According to r²SCAN, NiRhGe2 (nickel rhodium germanide) (space group Pmc21) has a field gradient Vzz (Ni) of -2.07 ×10²¹ V/m², a field gradient's asymmetry (Ni) of 0.26, a quadrupole coupling size (Ni) of 8.13 MHz, a highest NQR line (Ni) of 4.11 MHz, a field gradient Vzz (Rh) of 3.93 ×10²¹ V/m² and a field gradient's asymmetry (Rh) of 0.43.
At the r²SCAN level, Pd2ZrAl (space group P4/mmm) shows a wavelength (dip in reflectance) of 420 nm and a reflectance (dip in reflectance) of 31 %.
In the lab, ZnAs (Pbca) shows a band gap of 0.9 eV (diffuse reflectance). At the r2SCAN0 level, orthorhombic ZnAs shows a calculated band gap of 1.74 eV.
According to r²SCAN, CaCeN2 (calcium cerium nitride) (space group I41/amd) has a distance to the next valence band of 0.00 eV.
According to r²SCAN, the Sr-Ca-Au compound SrCa2Au6 (space group Immm) has a mean Bader basin volume (Sr) of 18.8 Å³, a mean Bader basin volume (Ca) of 13.2 Å³ and a mean Bader basin volume (Au) of 28.0 Å³.
According to HSE06 with spin–orbit coupling, positive charge carriers (holes) in In2Se3 (indium selenide) (space group P-3m1) has a Seebeck coefficient at 300 K (doping 1e+18 per cm³) of 678 μV/K, a Seebeck coefficient at 300 K (doping 1e+19 per cm³) of 480 μV/K, a Seebeck coefficient at 300 K (doping 1e+20 per cm³) of 284 μV/K and a Seebeck coefficient at 300 K (doping 1e+21 per cm³) of 100 μV/K.
According to r2SCAN+U, Pb2MnO4 (lead manganese oxide) (space group P-421c) has a bulk modulus of 60 GPa.
At the r2SCAN with HSE06 band edges level, Ge vacancy in Y3CuGeSe7 (space group P63) (remark: further charges may be stable) shows a transition level above valence band (+2/+1) of 0.73 eV, a transition level below conduction band (+2/+1) of 1.33 eV, a transition level above valence band (-2/-4) of 1.41 eV and a transition level below conduction band (-2/-4) of 0.66 eV.
According to r²SCAN, SrSnTeO6 (space group P312) has an elastic constant C13 of 53.93 GPa, an elastic constant C33 of 106.0 GPa, an elastic constant C44 of 42.53 GPa, a Poisson's ratio (Hill average) of 0.292, a longitudinal speed of sound in a polycrystal of 5.525 km/s and a transverse speed of sound in a polycrystal of 2.996 km/s.
At the r2SCAN+rVV10 level, Cs4Mg3Cl10 (cesium magnesium chloride) (space group I4/mmm) shows a density of 3.38 g/cm³, an energy above competing phases of 7 meV/atom and a cohesive energy of 3.62 eV/atom.
At the r2SCAN with spin–orbit coupling level, the Fe-Ru-Ir compound FeRu4Ir4 (space group I4/mmm) shows an orbital moments (spins along c, Fe) of 0.089 μB, an orbital moments (spins along c, Ru) of 0.006 μB, an orbital moments (spins along a, Fe) of 0.090 μB and an orbital moments (spins along a, Ru) of 0.008 μB.
At the r2SCAN+U+rVV10 level, RbPbCoCl5 (rubidium lead cobalt chloride) (space group C2/c) shows an electrons per atom (filled shells, Rb 4p) of 6.0, a band centre from the valence band top (filled shells, Rb 4p) of -9.19 eV, an electrons per atom (filled shells, Pb 6s) of 2.0, a band centre from the valence band top (filled shells, Pb 6s) of -5.95 eV, an electrons per atom (filled shells, Pb 6p) of 1.2 and an electrons per atom (filled shells, Co 3d) of 7.2.
At the HSE06+BSE level, RhC6N6H3 (space group P-31m) ((0001) biaxial strain, ε = -1.2%) shows a refractive index at 589 nm with excitons of 1.772.
According to r²SCAN, the Ta-Nb-Pd compound Ta4Nb4Pd (space group I4/mmm) has a bulk modulus of 196 GPa.
According to HSE06, the SbF5 (100) surface (space group C2/c) (F termination above F and SbF, from the bulk band edges) has a surface ionization energy of 12.24 eV.
At the r²SCAN level, the Hf-Pt-Ga compound HfPtGa (space group P-62m) shows a shear modulus of 83.7 GPa, a Young's modulus of 217 GPa, a Poisson ratio of 0.30, a density of 14.2 g/cm³, a hydrostatic bulk modulus of 178 GPa and a universal anisotropy index of 0.21.